Calculated properties

## Mn3SnBr8 [R-3m]
r2SCAN+U+rVV10 results
Mn spin moment magnitude (with SOC): 4.58 μ_B

## Zr2Ti4MoN7 [P-1], neutral N vacancy (next to 2 Mo and 4 Ti), 42-atom cell, from the pure elements
r2SCAN+D3(BJ) results
defect formation enthalpy ΔH$_{f}$: 1.40 eV

## InMg$_{2}$ [P$\bar{6}$2m]
DFT-r2SCAN results
avg. on-site spring constant k of Mg: 48 N/m
avg. on-site spring constant k of In: 65 N/m

## CuC$_{8}$H$_{16}$S$_{4}$I [I4]
r2SCAN+rVV10 results
CBM effective mass: 1.70 m₀

## C$_{14}$H$_{8}$Li$_{2}$O$_{4}$ [P2$_{1}$/c]
r2SCAN with spin–orbit coupling results
spin-orbit-induced spin splitting in the valence band: 0.00 meV
coefficient α of the SOC-induced valence-band spin splitting: 0.00 eV Å
spin-orbit-induced spin splitting in the conduction band: 0.00 meV
conduction-band spin-splitting coefficient α: 0.00 eV Å

## Hf5Ru6Zn [Immm]
DFT-r2SCAN results
ρ × λ (worst axis): 18.1 ×10⁻¹⁶ Ω m²

## Ga$_{4}$Y [Imma]
DFT-r2SCAN results
unscreened Drude plasma energy: 4.97 eV
lowest unscreened intraband plasma energy over electric-field directions: 4.30 eV
lowest plasmon frequency: 14.16 eV
Q$_{LSP}$ (−ε′/ε″) at 633 nm: 0.50
solar absorptivity of the opaque material: 27 %
daylight transmission at 10 nm thickness: 11 %

## CuLaOS [P4/nmm], (101) surface, top layer La, then CuO, from the bulk band edges
DFT-r2SCAN results
CBM depth below vacuum: 0.75 eV

## AgCu$_{3}$La$_{4}$ [Pmm2]
DFT-r2SCAN results
net magnetization: 0.036 T
electron spin polarisation at ε$_{F}$: 2 %

## Ca5Al2P6 [Pbam], electrons
HSE06 with spin–orbit coupling results
Seebeck coefficient (1e+18 cm⁻³ doping, 900 K): -597 μV K⁻¹
Seebeck coefficient (1e+19 cm⁻³ doping, 900 K): -412 μV K⁻¹
Seebeck coefficient (1e+20 cm⁻³ doping, 900 K): -219 μV K⁻¹
Seebeck coefficient (1e+21 cm⁻³ doping, 900 K): -59 μV K⁻¹

## Co$_{6}$Mn$_{5}$Ge [Immm]
DFT-r2SCAN results
density of electronic states at ε$_{F}$: 0.53 per eV per atom

## Al$_{5}$Cu$_{7}$Hf [Imm2]
DFT-r2SCAN results
plasma frequency: 4.75 eV
root-mean-square Fermi velocity: 6.60 ×10⁵ m/s
ρλ: 15.1 ×10⁻¹⁶ Ω m²
smallest intraband plasma frequency: 4.14 eV
Drude plasma energy (maximum over directions): 5.62 eV
product of resistivity and electron mean free path along the most favourable axis: 11.1 ×10⁻¹⁶ Ω m²

## AuTa$_{2}$Ti [P4/nmm]
DFT-r2SCAN results
cell volume per atom: 17.4 Å³ per atom

## ZnCdSe$_{2}$ [P$\bar{4}$m2]
the Wannier-Mott model (on r2SCAN's masses and permittivity) results
remark: by the Wannier-Mott model
theoretical exciton binding energy included in the optical gap: 0.02 eV

## Mo$_{6}$Ga$_{2}$KN$_{9}$ [P$\bar{6}$c2]
DFT-r2SCAN results
cell volume per atom: 12.0 Å³ per atom

## GeO$_{2}$ [I4$_{1}$/amd]
DFT-HSE06 results
remark: without LO-TO splitting
highest optical phonon frequency at Γ: 837 cm-1
experimental value: GeO2 (rutile, P42/mnm): highest zone-centre phonon 870 cm⁻¹ (single crystal, nonpolarized backscattering Raman)

## beta-Li$_{3}$PO$_{4}$ [Pmn2$_{1}$], point defect F$_{\mathrm{O}}$, 2a site (0, 0.82, 0.83), most favorable growth conditions for the defect
r2SCAN with HSE06 band edges results
remark: further charges may be stable
formation energy (charge +1, Fermi level at VBM): -2.47 eV
formation energy (charge 0, Fermi level at VBM): 2.63 eV
formation energy (charge -1, Fermi level at VBM): 7.68 eV

## zinc-blende GaAs, N$_{\mathrm{As}}$–H$_{\mathrm{i}}$ center
DFT-r2SCAN results
binding energy E$_{b}$ (energy released on pairing) for N$_{\mathrm{As}}$[0] + H$_{\mathrm{i}}$[+] → (N$_{\mathrm{As}}$–H$_{\mathrm{i}}$)[+]: 1.25 eV

## trirutile-type MoLi$_{2}$F$_{6}$
DFT-HSE06 results
optical dielectric constant: 2.31
index of refraction (n): 1.52
Δn: 0.027
below-bandgap Fresnel reflectance: 0.042
electronic polarizability: 7.21 Å³ per formula unit

## CrAuSe$_{2}$ [R$\bar{3}$m]
GW (G₀W₀@r2SCAN) results
Z(VBM): 0.77
quasi-particle pole strength at the conduction band bottom: 0.70

## Fe$_{4}$ZrMg [F$\bar{4}$3m]
DFT-r2SCAN results
reflectance at 450 nm: 47 %
reflectance at 550 nm: 56 %
reflectance at 633 nm: 56 %
reflectance at 650 nm: 56 %

## KNi(N$_{2}$HS$_{2}$)(CN)$_{2}$ [P2$_{1}$/c]
r2SCAN+rVV10 shifted to the HSE06 gap results
theoretical E$_{onset}$ − E$_{g}$: 0.01 eV
energy at which direct absorption first reaches 10 per micrometre: 2.51 eV
589 nm absorption coefficient due to k-conserving transitions: 0.00 per μm
limiting efficiency of a 0.5-micrometre-thick solar cell based on the direct absorption spectrum: 13.0 %

## Cu$_{2}$Tl$_{2}$KF$_{7}$ [I4/mmm]
r2SCAN+U results
principal EFG component V$_{zz}$ at the Cu site: 29.0 ×10²¹ V/m²
η$_{Q}$(Cu): 0.00
abs(C$_{Q}$) for Cu: 154 MHz
highest-frequency Cu NQR line: 77.1 MHz

## Cu2MgSiSe3S [Cm], Zn on Cu's site, in the growth that favours it most
r2SCAN with HSE06 band edges results
remark: further charges may be stable
formation energy ΔE$_{f}$ with the Fermi level at the center of the bandgap: 0.85 eV

## wurtzite GaP [P6$_{3}$mc], holes
r2SCAN with spin–orbit coupling results
peak thermoelectric power factor per relaxation time at 300 K: 6.2 ×10¹⁰ W/(m K² s)
peak thermoelectric power factor per relaxation time at 600 K: 21 ×10¹⁰ W/(m K² s)
peak thermoelectric power factor per relaxation time at 900 K: 42 ×10¹⁰ W/(m K² s)

## Zn$_{3}$Pd$_{2}$Ca [Cmcm]
DFT-r2SCAN results
Re(ε) at 633 nm: -7.4
imaginary part of the dielectric function at 633 nm: 12

## P6/mmm HfB$_{2}$(0001) grown on P6$_{3}$mc AlN(0001)A
r2SCAN+rVV10 results
remark: this method failed a lab check: work of separation
work of separation per unit area: 4.61 J m⁻²

## BaSrPd2P2 [P-3m1]
DFT-r2SCAN results
formation energy: -1.09 eV per atom

## K3Ac3PaS8 [R-3m]
r2SCAN+rVV10 results
effective mass of electrons in the (001) plane: 1.9 m₀
electron effective mass along c: 1.7 m₀

## InRh$_{2}$ [Pnma]
DFT-r2SCAN results
mean interband ε″ (800–2500 nm): 58

## In$_{5}$RuZr [P4/mmm]
DFT-r2SCAN results
nearest-neighbour Ru–In distance: 2.71 angstrom
first-neighbor distance r(In–In): 2.99 angstrom
nearest-neighbour Zr–In distance: 3.15 angstrom

## InKO$_{2}$ [P6$_{3}$/mmc], (11$\bar{2}$0) plane strained biaxially by +2%, remaining dimensions unchanged
N12 results
remark: without LO-TO splitting
highest optical phonon frequency at Γ: 485 cm-1